Compound	Space group	Theory	Result	expt.
Co2MnSn	P4/mmm	r2SCAN	hull distance 89 meV atom⁻¹; cohesive energy E_c 4.03 eV per atom; DOS at E_F 0.60 per eV per atom; band-structure Sommerfeld coefficient γ_band 5.64 mJ/(mol K²); density 9.11 g cm⁻³; formation energy with SOC -0.042 eV per atom	Co2MnSn (Fm-3m): formation enthalpy = -62.41 kJ/mol, or -0.1617 eV/atom (powder, 298 K, high-temperature direct synthesis calorimetry)
H2O6P2RbV	Cmc2_1	r2SCAN+U	vibrational entropy at 50 K 20 J/(mol K); vibrational entropy at 100 K 64 J/(mol K); vibrational entropy at 200 K 143 J/(mol K); vibrational entropy at 298 K 209 J/(mol K); vibrational entropy at 600 K 358 J/(mol K); vibrational entropy at 1000 K 488 J/(mol K)	-
ZnScMo3O8	Cc	r2SCAN+U	constant-volume heat capacity (Cv, 50 K) 31 J/(mol K); constant-volume heat capacity (Cv, 100 K) 92 J/(mol K); constant-volume heat capacity (Cv, 200 K) 192 J/(mol K); constant-volume heat capacity (Cv, 298 K) 247 J/(mol K); constant-volume heat capacity (Cv, 600 K) 302 J/(mol K); constant-volume heat capacity (Cv, 1000 K) 316 J/(mol K)	-
LaNiSn2	Cmcm	r2SCAN	heat capacity C_p at 300 K 99.2 J/(mol K); specific heat capacity at 300 K 0.228 J g⁻¹ K⁻¹; electronic heat capacity 1.2 J/(mol K)	-
Ti4AuSiN2	P-6m2	PBEsol+DMFT	γ 10.032 mJ/(mol K²)	-
ordered Sn0.75Si0.25O2	Cmmm	PET-OMAD-S (machine-learned potential)	lowest q = 0 optical phonon frequency ν_opt (minus sign if imaginary) 96.29 cm^-1; average linear thermal expansion coefficient at 300 K 4.469 ppm/°C; average Grüneisen parameter at 300 K 1.000; heat capacity at 300 K under constant pressure 54.15 J/(mol K); entropy (298.15 K) 48.90 J/(mol K)	-
Al2O9Sr3Ti	P-3m1	r2SCAN	vibrational entropy at 50 K 14 J/(mol K); vibrational entropy at 100 K 64 J/(mol K); vibrational entropy at 200 K 190 J/(mol K); vibrational entropy at 298 K 298 J/(mol K); vibrational entropy at 600 K 530 J/(mol K); vibrational entropy at 1000 K 712 J/(mol K)	-
Ti3NO2	P-3m1	PBEsol+DMFT	γ 10.638 mJ/(mol K²)	-
GeMg3Pt12	P4/mmm	r2SCAN	hull distance 21 meV atom⁻¹; cohesive energy E_c 5.36 eV per atom; DOS at E_F 0.82 per eV per atom; band-structure Sommerfeld coefficient γ_band 30.7 mJ/(mol K²); density 17.04 g cm⁻³; formation energy with SOC -0.502 eV per atom	-
AlHfMg	Cmcm	PET-MAD, harmonic, at constant volume, on a structure that the potential relaxed and DFT didn't	harmonic vibrational heat capacity at T = 298 K using a machine-learning force field (MLFF) 69.0 J/(mol K)	-
ordered VS1.5Se0.5	Pm	PBEsol+DMFT	γ 12.810 mJ/(mol K²)	-
Ca2O6ScTa	P2_1/m	r2SCAN	vibrational entropy at 50 K 9 J/(mol K); vibrational entropy at 100 K 44 J/(mol K); vibrational entropy at 200 K 126 J/(mol K); vibrational entropy at 298 K 197 J/(mol K); vibrational entropy at 600 K 349 J/(mol K); vibrational entropy at 1000 K 471 J/(mol K)	-
Cu3F12K4Mg	Cmmm	r2SCAN	hull distance 21 meV atom⁻¹; cohesive energy E_c 4.03 eV per atom; DOS at E_F 0.13 per eV per atom; band-structure Sommerfeld coefficient γ_band 6.2 mJ/(mol K²); density 3.87 g cm⁻³	-
Np3As4	I-43d	r2SCAN	hull distance 33 meV atom⁻¹; cohesive energy E_c 4.68 eV per atom; DOS at E_F 0.70 per eV per atom; band-structure Sommerfeld coefficient γ_band 11.55 mJ/(mol K²); density 10.29 g cm⁻³; formation energy with SOC -1.141 eV per atom	-
CoHfMn	Imma	r2SCAN	hull distance 20 meV atom⁻¹; cohesive energy E_c 5.06 eV per atom; DOS at E_F 0.66 per eV per atom; band-structure Sommerfeld coefficient γ_band 4.62 mJ/(mol K²); density 11 g cm⁻³; formation energy with SOC -0.295 eV per atom	-
Bi3Al5S12	Ia-3d	r2SCAN	constant-volume heat capacity (Cv, 50 K) 110 J/(mol K); constant-volume heat capacity (Cv, 100 K) 244 J/(mol K); constant-volume heat capacity (Cv, 200 K) 388 J/(mol K); constant-volume heat capacity (Cv, 298 K) 442 J/(mol K); constant-volume heat capacity (Cv, 600 K) 484 J/(mol K); constant-volume heat capacity (Cv, 1000 K) 494 J/(mol K)	-